First-principles data

Crystal & Space group & System & Theory & V/N [Å^3/atom] & measured \\
\hline
Br$_{5}$LaSr & Cc, #9 & - & DFT-r2SCAN & 32.0 & - \\
B$_{2}$NP & P$\bar{4}$m2, #115 & -0.5% biaxial strain in the (001) plane & GFN1-xTB (tight binding) & 8.7 & - \\
AsNaTe$_{2}$ & C2, #5 & - & r²SCAN+rVV10 & 30.1 & - \\
Heusler Cu$_{2}$InZr & - & - & DFT-PBEsol & 16.0 & volume = 16.15 Å³/atom (diffraction) \\
C15 CaAl2 & Fd-3m & - & DFT-r2SCAN & 21.1 & volume = 21.49 Å³/atom (diffraction) \\
NpSi3 & Pm-3m & - & DFT-r2SCAN & 16.2 & - \\
CsCl-type OsZr & - & - & DFT-r2SCAN & 17.5 & volume = 17.37 Å³/atom (diffraction) \\
Mo$_{2}$NbW & P2/m, #10 & - & DFT-PBE & 16.4 & - \\